Formula, Method, Average volume per atom [Å^3/atom], measured
magnesite (MgCO₃), revPBE+D3, 9.5, volume 9.32 Å³/atom (diffraction)